Task: estimate the r²SCAN result for LaCrFeC2 (space group I-4m2).
Answer: perceptual lightness L* 74, a* value 3, CIELAB b* 5 and CIE 1976 a,b chroma 5

Q: What does r²SCAN give for Ti₂CuGa₃ (space group Cm, #8)?
A: The EFG Vzz (Cu) is 0.39 ×10²¹ V/m², the ηQ(Cu) is 0.47, the absolute value of the nuclear quadrupole coupling constant of copper is 2.08 MHz and the max. NQR freq. (Cu) is 1.08 MHz.

Q: What does r2SCAN+D4 give for GeNb2Te4 (space group P21/c)?
A: The calculated smallest direct band-gap energy Eg,dir is 0.33 eV.

Q: What does r2SCAN+rVV10 give for NaYGeCl6 (space group P-31c)?
A: The EFG Vzz (Ge) is 0.50 ×10²¹ V/m², the ηQ(Ge) is 0.00, the absolute value of the nuclear quadrupole coupling constant of germanium is 2.38 MHz, the max. NQR freq. (Ge) is 0.397 MHz, the EFG Vzz (Cl) is -6.59 ×10²¹ V/m² and the ηQ(Cl) is 0.71.

Q: What does rMS-RPBEl give for HgZn₃S₄ (space group Cm, #8)?
A: The volume per atom is 22 Å3/atom.

Task: estimate the r²SCAN result for Ti2MoIr (space group Fm-3m).
Answer: rigidity modulus 92 GPa and tensile modulus 242 GPa

Task: estimate the r2SCAN+U+rVV10 result for PbHgMn2Cl8 (space group P2/m).
Answer: effective mass of holes in a direction inclined at 4° to [101̄] 1.3 m_e, m*h,b 2.9 m_e and effective mass of holes in a direction inclined at 7° to [101] 5.1 m_e

Task: estimate the r²SCAN result for Au₄GaGe (space group P4/mmm, #123).
Answer: dip position in the reflection spectrum 460 nm and reflectance at the local minimum of the reflection spectrum 54 %

Task: estimate the BEEF-vdW result for orthorhombic CuFe₂S₃.
Answer: unit cell dimension a 6.291 Å, b-axis lattice constant 11.111 Å and length of lattice vector c 6.460 Å
Measurements on it find a = 6.231, b = 11.117, c = 6.467 Å (single crystal, 293 K, single-crystal X-ray diffraction, on the paper's own axes).

Q: What does r²SCAN give for La2SnSi (space group Amm2)?
A: The spontaneous magnetization is 0.015 T and the spin polarisation at the Fermi level is -9 %.

Q: What does r2SCAN+rVV10 give for LiEuBi (space group Pnma, #62)?
A: The rigidity modulus is 28.8 GPa, the tensile modulus is 67.9 GPa, the Poisson ratio (ν) is 0.18, the volumetric mass density is 7.53 g cm⁻³, the hydrostatic bulk modulus is 34.7 GPa and the universal anisotropy index A^U is 0.25.

Q: What does r2SCAN+U give for Fe₃Ge₂O₈ (space group P2₁/c, #14) (temp. 300 K)?
A: The upper cut-off frequency enclosing 50% of the integrated spectral thermal conductivity κ(ω) for 100 nm grains is 75 cm-1 and the upper cut-off frequency enclosing 90% of the integrated spectral thermal conductivity κ(ω) for 100 nm grains is 170 cm-1.

Task: estimate the r²SCAN result for Sn₂GeSi (space group I4̄2d, #122).
Answer: n-type DOS effective mass 0.027 m_e, 300 K effective density of conduction-band states NC 1.1e+17 per cm³, CB1–CB2 separation 0.42 eV, mh* 0.24 m_e, mdh* 0.72 m_e and valence-band effective DOS at 300 K 1.5e+19 per cm³

Task: estimate the r2SCAN+rVV10 result for the O_F defect in Cs₂CaMnF₆ (space group Fm3̄m, #225) (1 of 18 replaced).
Answer: energy of substitution 2.3 eV

Task: estimate the r²SCAN result for a (001)-oriented uranyl iodate surface (space group P2₁/c, #14) (O termination above I, a half layer of O and O).
Answer: calculated forbidden gap width at the crystal surface 2.37 eV

Task: estimate the r2SCAN+rVV10 result for Rb2TlMg2Br7 (space group I4/mmm).
Answer: mean Bader atomic volume of rubidium 29.3 Å^3, mean Bader atomic volume of thallium 32.3 Å^3, mean Bader atomic volume of magnesium 5.8 Å^3 and mean Bader atomic volume of bromine 38.2 Å^3

Task: estimate the HSE result for the V_Th defect in TlCuThSe₃ (space group Cmcm, #63).
Answer: (0/3-) transition level above the valence band 0.68 eV, (0/3-) transition level below the conduction band 1.58 eV, (3-/4-) transition level above the valence band 0.84 eV and (3-/4-) transition level below the conduction band 1.42 eV

Task: estimate the r²SCAN result for Zr₄RuRh₃ (space group P4/mmm, #123).
Answer: Zr 4d electron count per atom (filled states) 2.9, Zr 4d-band center vs. EF (occupied states) -3.09 eV, Ru 4d electron count per atom (filled states) 7.4, Ru 4d-band center vs. EF (occupied states) -2.93 eV, Rh 4d electron count per atom (filled states) 8.3 and Rh 4d-band center vs. EF (occupied states) -3.29 eV

Task: estimate the r²SCAN result for YCoGa (space group P6̄2m, #189).
Answer: volume per atom 18 Å3/atom

Task: estimate the Boltzmann equation in the hybrid HSE06, with Se's mass set to 32.1 result for ZnAl₄As₄Se (space group R3m, #160) (temperature: 300, mass of: Se, mass: 32.1).
Answer: orientationally averaged κph at T = 300 K from the BTE with HSE06 force constants and an artificial mass for one element 30.04 W/(m K), lattice thermal conductivity along the most conductive direction at 300 K from the Boltzmann transport equation (HSE06, atomic mass of one element changed) 33.34 W/(m K), lattice thermal conductivity along the least conductive direction at 300 K (BTE, HSE06, atomic mass of one element changed) 23.43 W/(m K), κph along the most conductive direction divided by κph along the least conductive at 300 K (Peierls–Boltzmann equation, HSE06, one element's mass artificially changed) 1.42, directionally averaged lattice thermal conductivity of the isotopically pure crystal at 300 K from the Boltzmann transport equation using HSE06, with an altered atomic mass for one element 30.78 W/(m K) and average fractional linewidth Γ/ω at T = 300 K from the HSE06 phonon BTE with a fictitious mass for one atomic species 0.60 %

Q: What does r²SCAN give for Sc₄Pd₂AuZn (space group R3̄m, #166)?
A: The Zn 3d electron count per atom (filled states) is 9.9 and the Zn 3d-band center vs. EF (occupied states) is -7.31 eV.

Q: What does optB88-vdW give for TlKS (space group Pnma, #62) (remark: doubtful: it relaxed to a cell whose proportions differ from the given one's by over 8%)?
A: The directionally averaged hole effective mass (harmonic mean) is 2.198 m_e.

Task: estimate the r2SCAN+rVV10 with the gap of HSE06, with independent particles result for CuCd₂InSe₄ (space group I4̄2m, #121).
Answer: film k at 365 nm 0.71 and film n at 365 nm 2.40

Task: estimate the r²SCAN result for MgHg₂ (space group I4/mmm, #139).
Answer: ρλ figure of merit along the worst transport axis 17.7 ×10⁻¹⁶ Ω m²